Computed values

According to HSE06 hybrid DFT, hexagonal CdCaSi in No. 194 has a lowest optical phonon at the zone centre (negative if imaginary) of -74.75 cm⁻¹.

At the PET-OMat-S (machine-learned potential) level, trigonal AlIn2P2Sb in No. 156 (lattice fixed to that of In2GaP2Sb) shows a lowest optical phonon at the zone centre (negative if imaginary) of 40.67 cm⁻¹.

At the vdW-DF-cx level, cubic GaAgZr in No. 216 shows a lowest optical phonon at the zone centre (negative if imaginary) of 165.7 cm⁻¹.

At the r2SCAN meta-GGA level, rhombohedral ordered Cd0.4Hg0.4Zn0.2Se in No. 160 (biaxial ε∥ = +1.2%, (10-10) plane) shows a lowest optical phonon at the zone centre (negative if imaginary) of 18.25 cm⁻¹.

According to DFT (PBEsol), wolframite-type WMgO4 has a lowest optical phonon at the zone centre (negative if imaginary) of 97.07 cm⁻¹, a mean electronic relative permittivity of 4.416 and a long-wavelength refractive index (mean over directions) of 2.101. Experimentally, it has a refractive index of 1.988 (at 633 nm, least principal value, prism coupler).

At the SG4 level, FrScS2 in P63/mmc shows a lowest optical phonon at the zone centre (negative if imaginary) of 38.01 cm⁻¹, a mean electronic relative permittivity of 6.424, a long-wavelength refractive index (mean over directions) of 2.535 and a birefringence (extraordinary less ordinary index) of -0.158.

At the HISS level, tetragonal ordered Hf0.5Zr0.5MoGe in No. 107 shows a lowest optical phonon at the zone centre (negative if imaginary) of 109.9 cm⁻¹.

At the PET-MAD-S 1.6+D3(BJ) (machine-learned potential) level, rhombohedral Hg4CdMg2S7 in No. 160 (biaxial ε∥ = +1%, (0001) plane) shows a lowest optical phonon at the zone centre (negative if imaginary) of 15.83 cm⁻¹.